DFT results

According to HSE06 hybrid DFT, CsMnUS3 [Cmcm] has a calculated energy band gap of 0.00 eV.

At the HSE06 hybrid DFT level, CoMnBr4 [C2/m] shows a calculated energy band gap of 3.20 eV.

According to PBEsol+DMFT, niobium oxide (NbO) [Pm-3m, No. 221] (+2% equibiaxial strain in (110)) has a calculated energy band gap of 0.00 eV. Experiment gives unstrained NbO (NaCl type, Pm-3m) a band gap of 0 eV (a metal, no gap).

According to HSE06 hybrid DFT, Cu<sub>2</sub>HfSeS<sub>2</sub> [C2/m, No. 12] has a calculated energy band gap of 1.49 eV.

At the HSE06 hybrid DFT level, CsSnICl2 [P21/m] shows a calculated energy band gap of 2.97 eV.

At the r2SCAN+rVV10 level, Ca3TeS2 [P-3m1] shows a calculated energy band gap of 1.54 eV.

According to r2SCAN meta-GGA, AgBiCr4O14 [I4] has a calculated energy band gap of 2.04 eV.

At the r2SCAN+rVV10 level, Nb3Br8 [P-3m1] shows a calculated energy band gap of 0.57 eV. As measured, Nb3Br8 (layer-dimerized low-temperature phase, R-3m) has an optical gap of 0.37 eV (single crystal, FTIR transmission spectroscopy).